DFT results

W2GaC (space group #194), at 3 GPa by HSE12 => average volume per atom 12.9 Å³ per atom
Ag5Au3Si2 (space group #8) by DFT-r2SCAN => average volume per atom 18.1 Å³ per atom
BaPt2Si2 (space group #70) by DFT-r2SCAN => average volume per atom 21.9 Å³ per atom
Y2RuNi (space group #123) by DFT-r2SCAN => average volume per atom 19.4 Å³ per atom
TaW2N3 (space group #155) by TPSS => average volume per atom 10.5 Å³ per atom
Sc4ZrO (space group #15) by DFT-PBEsol => average volume per atom 19.1 Å³ per atom
GaGeSb (space group #166) by r²SCAN+SOC => average volume per atom 26.9 Å³ per atom
TiSn2NbS8 (space group #156) by HSE06+D3(BJ) => average volume per atom 19.8 Å³ per atom
Sr2C3 (space group #58) by DFT-r2SCAN => average volume per atom 17.3 Å³ per atom
YIn3Cu4O8 (space group #166) by DFT-PBEsol => average volume per atom 14.1 Å³ per atom
Cs3TcN3 (space group #12) by r²SCAN+rVV10 => average volume per atom 24.3 Å³ per atom
La2AgZn4Ga3 (space group #115) by DFT-r2SCAN => average volume per atom 19.8 Å³ per atom
C26H26Cd2N4O10 (space group #2) by r²SCAN+rVV10 => average volume per atom 9.6 Å³ per atom
MgIn2S4 (space group #227) by DFT-r2SCAN => average volume per atom 22.5 Å³ per atom; vs measured: volume = 21.80 Å³/atom (diffraction)
Cu3Ni (space group #194) by EAM (force field) => average volume per atom 11.8 Å³ per atom
Zr3Ru3Ir3AlIn2 (space group #44) by MACE-MPA-0 (machine-learned potential) => average volume per atom 16.7 Å³ per atom
TbCo5P3 (space group #62) by DFT-r2SCAN => average volume per atom 12.1 Å³ per atom
Hf6NiIr5 (space group Immm) by DFT-r2SCAN => average volume per atom 17.2 Å³ per atom
Sn4SeS3 (space group #6), -1.2% biaxial strain in the (010) plane by DFT-PBEsol => average volume per atom 23.5 Å³ per atom
Hf3ZrO8 (space group #2) by SevenNet-0+D3(BJ) (machine-learned potential) => average volume per atom 10.0 Å³ per atom
Sn4Ge6S2Te7Se (space group #6) by DFT-PBEsol => average volume per atom 26.1 Å³ per atom
ScSb2Se4Br (space group #12) by DFT-r2SCAN => average volume per atom 27.6 Å³ per atom
CaLa (space group #129) by DFT-r2SCAN => average volume per atom 41.1 Å³ per atom
NbCoNiAl (space group #216), -1.5% biaxial strain in the (001) plane by revTPSS => average volume per atom 12.9 Å³ per atom
Ca2HgPb (space group #225) by DFT-r2SCAN => average volume per atom 28.5 Å³ per atom
HfO2 (space group #29) by DFT-PBEsol => average volume per atom 10.9 Å³ per atom; vs measured: HfO2 (P21/c): volume = 11.53 Å³/atom (diffraction)
LaLuN2 (space group P4/mmm) by PET-OMat-S (machine-learned potential) => average volume per atom 16.2 Å³ per atom
BaSrAl4O8 (space group #4) by DFT-r2SCAN => average volume per atom 14.3 Å³ per atom
YCuO3 (space group #167) by MACE-MPA-0 (machine-learned potential) => average volume per atom 11.0 Å³ per atom
SrSbS4 (space group #2), -1.5% biaxial strain in the (001) plane by DFT-r2SCAN => average volume per atom 25.4 Å³ per atom
Pd7Fe (space group #225) by DFT-HSE06 => average volume per atom 14.7 Å³ per atom
VRuCoGa (space group P4mm) by PET-OMat-S (machine-learned potential) => average volume per atom 12.9 Å³ per atom